SD-Li2PO2N was studied in HSE06+D3, where its volume equals 9.1 Å³/atom.

Within r2SCAN, Ca3TaN3 in Cmcm, #63 (at a temperature of 600 K) is found to have a force from third-order IFCs as % of that from second-order IFCs at classical thermal displacements of 22, a Γ_4ph as a percentage of Γ_total for heat-carrying phonons of 16 and a tunnelling contribution as a percentage of thermal conductivity of 13.

half-Heusler TiPtGe was studied in r2SCAN, where its modulus of rigidity (G) equals 67.4 GPa, its modulus of elasticity equals 178 GPa, its lateral contraction ratio ν equals 0.32, its density ρ equals 9.97 g/cm^3, its bulk modulus −V(∂P/∂V) equals 167 GPa and its universal elastic anisotropy index equals 0.58.

A (310) slab of MnSc2O4 in Fd-3m, #227 was studied in r2SCAN+U, where its surface energy equals 1.52 J/m².

Na3VOS3 in Pnma, #62 was studied in r2SCAN shifted to the HSE06 gap, where its direct absorption onset at α = 1 μm⁻¹ equals 2.96 eV, its calculated E_onset − E_g equals 0.11 eV, its direct absorption onset at α = 10 μm⁻¹ equals 3.05 eV, its optical absorption coefficient for vertical transitions at a wavelength of 589 nm equals 0.00 per μm and its maximum theoretical PV efficiency for a 0.5-micrometer-thick absorber (direct absorption only) equals 4.8 %.

Mn5Fe5Si6 in Amm2 was studied in r2SCAN, where its modulus of rigidity (G) equals 81 GPa.

Within r2SCAN, a (100) slab of TiWCu in P4/nmm, #129 (outermost layer half a plane of TiWCu, subsurface TiWCu) is found to have a surface energy of 3.06 J/m².

Within r2SCAN+SOC, a (100) slab of Pt4ZnAl3 in I4/mmm, #139 (4.0 Å slab) (remark: doubtful) is found to have a N(E) within ~0.2 eV of E_F of 0.446 states/eV per atom.

Nb2Rh3In2 in R-3m, #166 was studied in r2SCAN, where its average QTAIM charge of Nb equals 1.33 e, its average QTAIM charge of Rh equals -1.07 e and its average QTAIM charge of In equals 0.27 e.

Zr5Al4 in P63/mcm, #193 was studied in r2SCAN, where its enthalpy of formation equals -0.46 eV atom⁻¹. Experiment gives Zr5Al4 (P63/mcm) a formation enthalpy of -468 kJ/mol (Knudsen effusion).

Within r2SCAN+rVV10, HgV2O6 in Pbcn, #60 is found to have a volume of 11.2 Å³/atom. In experiments on HgV2O6 (Pbca), the volume is 11.81 Å³/atom (diffraction).

Na4SnTe4 in P212121 was studied in r2SCAN+rVV10, where its principal EFG component V_zz at the Sn site equals 2.26 ×10²¹ V/m² and its EFG asymmetry (Sn) equals 0.93.

PdAg6Au in P-6m2, #187 was studied in r2SCAN, where its bulk modulus B_0 equals 118 GPa.

Interstitial lithium (Li_i) in HfGe2O6 in C2/c, #15 was studied in r2SCAN, against HSE06's band edges, where its donor energy level below the bottom of the conduction band equals 1.46 eV, its acceptor energy level E_A measured from the top of the valence band equals 4.50 eV and its depth of the deepest CTL from the closest band edge equals 1.46 eV.

Within LDA, a nanosheet of Te2Se (bilayer, one layer rotated by 180°, Te directly above Se) is found to have a bilayer E_bind per unit area of 0.140 J/m².

Ti3NiRh2GaAl2 in Amm2 was studied in r2SCAN, where its principal EFG component V_zz at the Ga site equals 5.37 ×10²¹ V/m², its EFG asymmetry (Ga) equals 0.15, its Ga quadrupolar coupling magnitude equals 22.2 MHz, its max. NQR freq. (Ga) equals 11.1 MHz, its principal EFG component V_zz at the Al site equals 1.41 ×10²¹ V/m² and its EFG asymmetry (Al) equals 0.18.

Np2SnF11 in Ibam, #72 was studied in r2SCAN+U, where its enthalpy of formation equals -3.46 eV atom⁻¹.

TlCdGaF6 in Imma, #74 was studied in r2SCAN, where its enthalpy of formation equals -2.56 eV atom⁻¹.

Within PBEsol, Ti3VN4 in Cmmm, #65 ((001) biaxial strain, ε = -2.25%) is found to have a volume of 8.8 Å³/atom.

Pd7Pb in I4/mmm, #139 was studied in HSE06, where its N(E) within ~0.2 eV of E_F equals 0.667 states/eV per atom.

Within r2SCAN+rVV10, Cs4PtP2 in R-3m, #166 is found to have a Curie-Weiss temperature θ_CW of -116 K.

Within r2SCAN+rVV10 shifted to the HSE06 gap, LiCuIn2Se4 in I-4, #82 is found to have an ordinary-ray index of refraction at a wavelength of 589 nm of 2.93 and a refractive index along the c axis at 589 nm of 2.85.

MnFe2Al3 in P4/mmm was studied in SevenNet-l3i5 (machine-learned potential), where its lowest zone-center optical phonon frequency (negative if imaginary) equals 151.3 1/cm.

A (100) slab of BaCaZnP2 in Cmc21, #36 (8.3 Å slab) was studied in HSE06, where its surface energy equals 0.88 J/m².